With r2SCAN, we obtain for Mg2InCr3S8 (space group R-3m) (at 300 K) a median free path (heat carriers) of 130 nm, a median speed (heat carriers) of 3.0 km/s and a median lifetime (heat carriers) of 43 ps.

With r2SCAN, we obtain for Pd$_2$RhSb$_4$ (space group C2/m, monoclinic) a mean Bader charge (Rh) of -0.55 e, a mean Bader charge (Pd) of -0.47 e and a mean Bader charge (Sb) of 0.38 e.

Calculations on As$_5$Co$_5$V$_4$ (space group I$\bar{4}$, tetragonal) with r2SCAN yield a formation energy of -0.44 eV/atom.

With r2SCAN+D3(BJ), we obtain for C2H8N2 (space group P21/c) an electron effective mass of 0.62 m_e.

Calculations on NaNbO3 (space group Pna21) with r2SCAN yield a field gradient Vzz (Na) of -0.63 ×10²¹ V/m², a field gradient's asymmetry (Na) of 0.79, a quadrupole coupling size (Na) of 1.59 MHz, a highest NQR line (Na) of 0.871 MHz, a field gradient Vzz (Nb) of 2.59 ×10²¹ V/m² and a field gradient's asymmetry (Nb) of 0.59. In the lab, NaNbO3 (Pmc21) shows a quadrupole coupling of 2.1 MHz (for Na, for ²³Na, the larger of two sites, by nuclear magnetic resonance, on a sample made by solid-state synthesis) and a field gradient asymmetry of 0.7 (for Nb, give or take 0.1, by nuclear magnetic resonance).

Calculations on holes in Cu3N (space group Pm-3m) with HSE06 with spin–orbit coupling yield a Seebeck coefficient at 300 K (doping 1e+18 per cm³) of 374 μV/K, a Seebeck coefficient at 300 K (doping 1e+19 per cm³) of 205 μV/K, a Seebeck coefficient at 300 K (doping 1e+20 per cm³) of 142 μV/K and a Seebeck coefficient at 300 K (doping 1e+21 per cm³) of 58 μV/K.

With r2SCAN, we obtain for CoGa$_3$Ge$_2$Hf$_3$ (space group P$\bar{6}$2m, hexagonal) a magnetisation of 0.11 T and a spin polarisation at Fermi level of -3 %.

Calculations on CuNi$_5$ (space group Amm2, orthorhombic) with r2SCAN yield a magnetic moment of 0.57 μB/atom.

Calculations on the (010) surface of CHKN2 (space group P212121) (ending in H over H and CN2, from the bulk band edges) with HSE06 yield a surface ionization energy of 5.48 eV.

With r2SCAN, we obtain for AuCuTaTi (space group P4mm, tetragonal) a states at the Fermi level per eV per atom of its element (Ti 3d) of 0.54, a states at the Fermi level per eV per atom of its element (Ta 5d) of 0.71, a states at the Fermi level per eV per atom of its element (Cu 3d) of 0.077 and a states at the Fermi level per eV per atom of its element (Au 5d) of 0.043.

Calculations on C$_2$Cl$_3$PtZr$_4$ (space group R$\bar{3}$m, rhombohedral) with r2SCAN yield a magnetic moment of 0.00 μB/atom.

With r2SCAN and r2SCAN+rVV10, we obtain for Dy$_4$S$_4$Te$_3$ (space group C2/m, monoclinic) an electronic permittivity of 7.75, a refractive index of 2.78, a birefringence of 0.384, a reflectance below the gap of 0.222, an electronic polarisability of 49.5 Å³ per formula unit and a highest polar longitudinal frequency of 328 cm-1.